crystal, space group, system, method, result, experiment
Rb2MoWCl12, R-3m, "+4.5% biaxial strain in the (0001) plane, other dimensions held", PET-OMat-S (machine-learned potential), ΔE vs. the undeformed cell 3.883 meV per atom; direction-averaged in-plane stress σip (positive for tension) 0.363 GPa, -
Ba2WO5, Pnma, -, GW (G0W0 from r²SCAN), calculated band-gap energy 4.7 eV, "band gap 3.9 eV (powder, UV-vis diffuse reflectance)"
rhombohedral ordered Mg0.5Cd0.25Zn0.25Te, "R3m, rhombohedral", -, DFT-r2SCAN, formation energy -0.6 eV atom⁻¹, -
hexagonal Zr2InN, "P63/mmc, hexagonal", -0.75% uniaxial strain along [0001], PET-OMat-S (machine-learned potential), atomic volume 18 Å^3/atom, -
orthorhombic Sc3Cu9Ga2, "Immm, orthorhombic", -, DFT-r2SCAN, gallium electric field gradient (Vzz) 6.00 ×10²¹ V/m²; ηQ(Ga) 0.91; abs(CQ) for Ga 24.8 MHz; position of the highest-frequency peak in the gallium NQR spectrum 14.0 MHz, -
Hf3Ge2, P4/mbm, "Ru substituting for Ge, 1 in 12", r²SCAN+SOC, D(E) averaged from about 0.4 eV below to about 0.4 eV above EF 0.627 states/eV per atom, -
hexagonal ZrTaSi, "P-62m, hexagonal", -, DFT-PBEsol, atomic volume 18 Å^3/atom, -
orthorhombic CuHgPdO4, "Imma, orthorhombic", -, DFT-r2SCAN, separation of the two highest valence bands in the VBM spin channel 0.02 eV, -